Computed values

r2SCAN+rVV10 predicts that a film of Re(0001) on V-ended SrVO3(001) has an interface separation energy of 2.10 J m⁻², a W_ad (capped at 2γ_metal) of 2.10 J m⁻², a Young–Dupré contact angle of 110 deg and a vertical distance across the interface of 2.10 angstrom.
r²SCAN predicts that Am4O9S4Ti4 (Cm) has an electronic density of states N(E_F) with SO coupling of 0.64 per eV per atom.
PET-OMat-S (machine-learned potential) predicts that CrNV (P-31m) ((2+2) SL) has an atomic volume of 10.1 Å³ per atom.
PBE0 gives a Si–F defect pair (Si(Hf)–F(O)) in HfO2 (Pca21) (remark: some electrons of F_O–Si_Hf(-3) may be the host's own; some electrons of F_O–Si_Hf(-5) may be the host's own; F_O–Si_Hf(-5) may not be converged; the host may rearrange around F_O–Si_Hf(-5)) a trap level E_t − E_v (−3/−5) of 6.04 eV.
r²SCAN predicts that NiPtAl2 (P4/mmm) has an average Bader charge of Ni of -1.72 e, an average Bader charge of Pt of -2.21 e and an average Bader charge of Al of 1.97 e.
In experiments on Cu2MgS4Si (Pmn21), a = 7.563, b = 6.448, c = 6.179 Å (single crystal, single-crystal X-ray diffraction, on the paper's own axes). MS2 gives wurtz-stannite Cu2MgS4Si a lattice parameter a of 7.536 angstrom, a cell length b of 6.393 angstrom and a c-axis length of 6.168 angstrom.
r²SCAN gives Mg2Be3(PO4)3(OH)·6H2O (P63) a distance to the convex hull of 0.0 meV per atom, a cohesive energy of the solid of 4.70 eV/atom and a mass density of 2.34 g/cc.
MACE-MPA-0 (machine-learned potential) predicts that AlCu2Ti (P4/nmm) has a polycrystalline shear modulus in the Voigt-Reuss-Hill approximation of 49.33 GPa, a Hill-averaged Young's modulus of 131.6 GPa, an elastic stiffness c11 of 161.3 GPa, an elastic stiffness c12 of 106.2 GPa, an elastic stiffness c13 of 123.6 GPa and an elastic stiffness c33 of 159.4 GPa.
r²SCAN gives La14SrY (P4/mmm) (remark: metallic, and in good metals electrons carry most of the heat) a Pugh ratio (K/G) of 1.51, a longitudinal wave velocity of 2.74 km/s, a transverse elastic wave velocity v_t of 1.62 km/s, a Debye-averaged speed of sound of 1.80 km/s, a Debye temperature of 158 K and a minimum lattice thermal conductivity of 0.29 W/(m·K).
r²SCAN predicts that CeMg3 (Fm-3m) (remark: metallic, and in good metals electrons carry most of the heat) has a Pugh ratio (K/G) of 1.21, a longitudinal wave velocity of 4.74 km/s, a transverse elastic wave velocity v_t of 2.97 km/s, a Debye-averaged speed of sound of 3.27 km/s, a Debye temperature of 330 K and a minimum lattice thermal conductivity of 0.68 W/(m·K).
GGA-PBEsol predicts that Mg3Zn2O5 (C2/m) (remark: without LO-TO splitting) has a top zone-centre optical mode of 548 cm-1.
r2SCAN+U+rVV10 gives CrI2 (Cmc21) an electron band mass of 1.90 m_0.
r2SCAN with HSE06 band edges predicts that Ba substituting for Rb (Ba(Rb)) in O4Rb2TbY (P-3m1) (at the defect's most favorable μ limit) (remark: further charges may be stable) has a formation energy in the +1 charge state with the Fermi level at the valence band maximum of -2.87 eV and a formation energy in the -1 charge state with the Fermi level at the valence band maximum of 7.21 eV.
HSE06, on the structure from r2SCAN+U, of the electrons alone, at long wavelengths gives Cu2Gd2La2MnO10 (P21/c) a RI of 2.319 and a Δn of 0.175.
As measured, GeS3 (amorphous) has a density of 2.5 g/cm³. r2SCAN+rVV10 gives GeS3 (P-3m1) a mass density of 3.24 g/cc, an energy relative to competing phases of 148 meV per atom, a cohesive energy of the solid of 3.47 eV/atom and a DOS at the Fermi level of 0.16 per eV per atom.
r²SCAN predicts that the (111) GeNiPt2 surface (Fmmm) (Ni termination above PtGe) has an outward relaxation of surface Ni atoms relative to the slab center of -0.15 angstrom.
r²SCAN gives Au5Sn2Sr (Immm) an electric field gradient (EFG) V_zz at strontium nuclei of 4.70 ×10²¹ V/m², an EFG asymmetry parameter η at the Sr site of 0.01, a magnitude of the Sr quadrupole coupling constant of 34.6 MHz, a position of the highest-frequency peak in the strontium NQR spectrum of 5.77 MHz, an electric field gradient (EFG) V_zz at tin nuclei of 11.5 ×10²¹ V/m² and an EFG asymmetry parameter η at the Sn site of 0.45.
r²SCAN gives AuCaIn3 (I4mm) a reflectivity for light of wavelength 450 nm of 62 %, a reflectivity for light of wavelength 550 nm of 63 %, a reflectivity for light of wavelength 633 nm of 64 % and a reflectivity for light of wavelength 650 nm of 64 %.
r2SCAN+rVV10 with HSE06 band edges gives eulytite-type Bi4Ge3O12(100) grown on tetragonal Cu2ZnGeS4(001) a band offset VBM(Bi4Ge3O12) − VBM(Cu2ZnGeS4) of -2.26 eV.
r²SCAN gives CuMg2Pt (P4/mmm) an E_form of -0.50 eV/atom.
Measurements on Au2Sc (I4/mmm) find a = 3.508, c = 8.725 Å (MoSi2 type). HSEsol predicts that Au2Sc (I4/mmm) has a lattice parameter a of 3.493 angstrom and a c-axis length of 8.738 angstrom.
r²SCAN predicts that Ni2Y2Zr (Immm) has a cohesive energy of the solid of 4.92 eV/atom and a mass density of 6.12 g/cc.
r2SCAN+D4 predicts that neutral Se on the Po site (Se(Po)) in Ba3PoSe2 (P-3m1) (periodic cell with 24 atoms) has a calculated widest DOS gap near the Fermi level E_F of 1.885 eV and a calculated energy gap between occupied and unoccupied states of 1.885 eV.
r²SCAN gives PbZrO4 (I41/a) an electronic part of the relative permittivity (ε_el) of 6.04, a RI of 2.46, a Δn of 0.219, a below-gap reflectance of 0.178, an electronic polarisability of 10.9 Å³ per formula unit and a highest infrared-active longitudinal optical mode frequency of 657 cm-1.